First-principles data

| compound | space group | system | method | remark | result | measured |
|---|---|---|---|---|---|---|
| Ir2FeGa | I4/mmm | - | r²SCAN | - | worst-axis resistivity scaling figure of merit ρ0 × λ 19.3 ×10⁻¹⁶ Ω m²; spin polarisation of the current 80 % | - |
| tetragonal lutetium disilicide (LuSi2) | No. 141 | - | PET-MAD-S 1.6 (machine-learned potential) | - | volume per atom 18 Å³/atom | LuSi2 (P6/mmm): volume 16.44 Å³/atom (diffraction) |
| triclinic C7H7Cl2CuN7 | No. 2 | - | HSE06+D3(BJ) | - | calculated E_gap 2.8 eV | - |
| HgGa4P4Se | R3m | - | HSE06 + SOC | - | intrinsic charge-carrier density (ni, 900 K) 2.4e+15 cm^-3 | - |
| Ag6GeO4(SO4) | I41/amd | electrons | HSE06 + SOC | - | max. power factor/τ (T = 300 K) 3.3 ×10¹⁰ W/(m K² s); max. power factor/τ (T = 600 K) 8.7 ×10¹⁰ W/(m K² s); max. power factor/τ (T = 900 K) 16 ×10¹⁰ W/(m K² s) | - |
| tetragonal Ti4RuZn3 | No. 123 | Ru-99 Moessbauer spectrometry | r²SCAN | - | Ru Mössbauer isomer shift with respect to ruthenium metal 0.09 mm/s; quadrupole coupling eQV_zz at the Ru site -0.07 mm/s; ruthenium electric field gradient (Vzz) -0.95 ×10²¹ V/m²; electric field gradient asymmetry η at the ruthenium nucleus 0.00 | - |
| CsLi2As | Pmmn | - | r²SCAN+rVV10 | - | effective electron mass in the b direction 0.25 m₀; me* along c 0.26 m₀; electron effective mass me* along the a direction 0.38 m₀ | - |
| orthorhombic SrYAgTe3 | No. 63 | (001)-oriented surface, half a plane of SrAgTe termination above Te, from the bulk band edges | r²SCAN+rVV10 | - | E_vac − E_CBM 3.8 eV | - |
| tetragonal Sc2Ir5AlB2 | No. 127 | - | r²SCAN | - | crystallographic density Dx 13.78 g/cm^3; decomposition energy ΔEd (compound minus competing phases) -77 meV atom⁻¹; cohesive energy of the solid 6.97 eV/atom; N(EF) 0.09 per eV per atom | - |
| a-MgO0.86N0.1 on a GaN substrate | - | - | dielectric-dependent PBE0 | a learned potential made the glass | calculated forbidden gap width of the dielectric 4.18 eV | - |
| triclinic Li2CaZrCl8 | No. 2 | - | r²SCAN+rVV10 | - | lithium electric field gradient (Vzz) 0.08 ×10²¹ V/m²; electric field gradient asymmetry η at the lithium nucleus 0.28; Li quadrupolar coupling constant CQ (absolute value) 0.077 MHz; highest Li NQR frequency 0.039 MHz; calcium electric field gradient (Vzz) -2.90 ×10²¹ V/m²; electric field gradient asymmetry η at the calcium nucleus 0.84 | - |
| trigonal RbMnVF6 | No. 149 | keeping the KMnVF6 lattice | HSE06 | - | net magnetic moment μ 0.8 μ_B/atom | - |
| orthorhombic Ca2Cu2Al | No. 71 | - | r²SCAN | - | spectral width of the hyperbolic regime 0.00 eV; mean ε2 over 800–2500 nm (interband only, no Drude term) 47 | - |
| monoclinic Ba6As2NBr3 | No. 12 | - | r²SCAN+rVV10 | - | first-neighbor distance r(Ba–N) 2.84 Å; first-neighbor distance r(Ba–As) 3.20 Å; first-neighbor distance r(Ba–Br) 3.39 Å | - |
| monoclinic LaCrAl11 | No. 12 | - | r²SCAN | - | C44 55.8 GPa; C55 47.8 GPa; C66 54.8 GPa; C15 -0.2 GPa; C25 -8.3 GPa; C35 5.1 GPa | - |
| monoclinic MgGa5 | No. 12 | - | r²SCAN | - | volume-normalized absorption cross section of a small nanosphere in water (400–700 nm) 3.9 μm²/μm³; volume-normalized absorption cross section of a small nanosphere in water (700–1350 nm) 0.99 μm²/μm³ | - |